Calculations on CmRhIr (Imma) with DFT (r2SCAN) yield a volume of 18.1 Å³/atom. Calculations on La2Ni3Al9 (C2/c) with DFT (r2SCAN) yield a volume of 16.8 Å³/atom. Calculations on Ti4Fe5Ga (P4/mmm) with PET-OMat-S (machine-learned potential) yield a volume of 12.7 Å³/atom. With DFT-PBEsol, we obtain for Mg4TeSe3 (Pm-3m) (+1% biaxial strain in the (111) plane) a volume of 22.0 Å³/atom. With MACE-MPA-0 (machine-learned potential), we obtain for YTiO (P4/nmm) a volume of 15.7 Å³/atom. Calculations on Co3PtH2 (R-3m) with DFT (r2SCAN) yield a volume of 8.7 Å³/atom. Calculations on Pb2Nb2O3(SeO3)4 (C2/c) with SCAN yield a volume of 15.6 Å³/atom. When Pb2Nb2O3(SeO3)4 (C2/c) is measured, the volume is 15.45 Å³/atom (293 K, diffraction). With DFT (r2SCAN), we obtain for SrIrPdGaSn (P4/nmm) a volume of 21.2 Å³/atom. Calculations on CaFeSi2O6 (C2/c) with r2SCAN+U, at 300 K with vibrations yield a volume of 11.5 Å³/atom. Experiment gives it a volume of 11.27 Å³/atom (298 K, diffraction). Calculations on Sr4Mg3Al5 (P63/mmc) with DFT (r2SCAN) yield a volume of 26.3 Å³/atom. With rVV10, we obtain for Sn3S2Te4 (P3m1) a volume of 29.1 Å³/atom. Calculations on NbRhPtZn (I-4m2) with DFT (r2SCAN) yield a volume of 14.9 Å³/atom. Calculations on Ni4Ag2Si7 (C2/m) with DFT (r2SCAN) yield a volume of 13.8 Å³/atom. Calculations on Rb2KCu3P2 (R-3m) with DFT-PBEsol yield a volume of 24.3 Å³/atom. With HSEsol, we obtain for β-digallium triselenide (Cc) a volume of 24.3 Å³/atom. As measured, it has a volume of 24.56 Å³/atom (diffraction). With r2SCAN+rVV10, we obtain for Ca2AgSb2 (C2/m) a volume of 27.0 Å³/atom. Calculations on Ta2FeCoPt4 (Cmmm) with hybrid DFT (HSE06) yield a volume of 14.8 Å³/atom. Calculations on Cu4Hg2Ge2Te7S (P1) with DFT-PBEsol yield a volume of 26.9 Å³/atom. Calculations on AgYSSe (R3m) with HISS yield a volume of 22.9 Å³/atom. Calculations on BaNbO2N (P3_1) with r2SCANh yield a volume of 14.1 Å³/atom. Calculations on TlAcW2O8 (C2/c) with DFT (r2SCAN) yield a volume of 15.1 Å³/atom. Calculations on TeSO (P-1) with r2SCAN+rVV10 yield a volume of 22.1 Å³/atom. With DFT (r2SCAN), we obtain for WRh2Ir (Cmcm) a volume of 14.2 Å³/atom. Calculations on Cd7S5SeTe (R3m) with MACE-MPA-0 (machine-learned potential) yield a volume of 22.3 Å³/atom. Calculations on Cs2NpPu2Se6 (C2/m) with r2SCAN+rVV10 yield a volume of 35.8 Å³/atom. With TM, we obtain for Ti4N (Pm-3m) a volume of 14.4 Å³/atom. With DFT-PBEsol, we obtain for La2IrRh (Fm-3m) a volume of 22.1 Å³/atom. With DFT-PBEsol, we obtain for Y2NiAl4Ge2 (I4/mmm) (-2.4% biaxial strain in the (110) plane) a volume of 17.4 Å³/atom. With PET-OMAD-S (machine-learned potential), we obtain for 3R-CaGe2 (R-3m) a volume of 23.4 Å³/atom. Calculations on NaPd6InO8 (Pm-3) with DFT (r2SCAN) yield a volume of 11.8 Å³/atom. Calculations on Pd5RhSe12 (C2/m) with r2SCAN+rVV10 yield a volume of 20.7 Å³/atom. Calculations on RuPt2 (I4/mmm) with DFT (r2SCAN) yield a volume of 14.7 Å³/atom.